Computed values

Sc2RuZn (Fm-3m) by r²SCAN -> computed bandgap energy 0.0 eV
orthorhombic calcium pentafluoroaluminate (CaAlF5) (P212121) by r²SCAN -> computed bandgap energy 8.5 eV
Mo2Si (P4/nmm), on the lattice of Ti2Si by LDA -> computed bandgap energy 0.0 eV
monoclinic CASN (CaAlSiN3) (Cc) by r2SCAN-L -> computed bandgap energy 3.5 eV [experimental value: CaAlSiN3 (orthorhombic, Cmc21): band gap 4.91 eV]
YAuAl4Ge2 (R-3m) by r²SCAN -> computed bandgap energy 0.0 eV
Lu2Cr7N9 (C2/m) by HSE -> computed bandgap energy 2.0 eV
Bi2In4S9 (P-3c1) by HSE -> computed bandgap energy 1.9 eV
hexagonal Mn3Fe(10-11) surface (P63/mmc), t_film = 11.5 Å by HSE -> computed bandgap energy 0.0 eV
monoclinic lithium tetrachloroiodate (LiICl4) (P21/c) by HSE -> computed bandgap energy 3.2 eV
triclinic RbInBr6 (P1) by HSE -> computed bandgap energy 3.2 eV
Mg2Sn2AsP3 (C2) by GW (G₀W₀@r2SCAN) -> computed bandgap energy 2.1 eV
PbPo (Fm-3m), (110) surface, 9.3 Å film by GGA-PBEsol -> computed bandgap energy 0.5 eV
InAl3AsSb3 (Cm), (010) surface, 6.5 Å film by HSE -> computed bandgap energy 0.7 eV
monoclinic Y2Ag2Se3S (Cm), under 8 GPa by WC -> computed bandgap energy 1.3 eV
orthorhombic K3AuTe (Cmcm) by G0W0 with spin-orbit coupling -> computed bandgap energy 3.1 eV
monoclinic ScPb2TaO6 (P21/c), under 6 GPa by LDA -> computed bandgap energy 2.5 eV
tetragonal AuIn5Te8 (P-42m) by r2SCAN+rVV10 -> computed bandgap energy 0.6 eV [experimental value: AuIn5Te8 (alloy, P-42c): band gap 0.77 eV (UV-vis absorption)]
orthorhombic CsYCdSe3 (Cmcm) by HSE -> computed bandgap energy 3.1 eV [experimental value: optical gap 2.54 eV (for light along the 11.1 Å axis, at an unstated temperature, by optical absorption, on a single crystal)]
monoclinic NaVS2F2 (P21/m) by HSE -> computed bandgap energy 0.0 eV
cubic perovskite strontium ferrate(IV) (Pm-3m) by WC -> computed bandgap energy 0.0 eV [experimental value: SrFeO3 (Pm-3m): band gap 0.0 eV (film, ellipsometry)]
BaSr4U3O14 (Cmce) by r²SCAN -> computed bandgap energy 2.3 eV
trigonal Ag3Ga2 (P-3m1) by r²SCAN -> computed bandgap energy 0.0 eV
Sr2PbO4 (Pbam) by HSE -> computed bandgap energy 2.6 eV [experimental value: optical gap 1.75 eV (roughly, at room temperature, by diffuse reflectance, on a powder)]
orthorhombic Al2GeO5 (Cmcm) by HSE -> computed bandgap energy 6.0 eV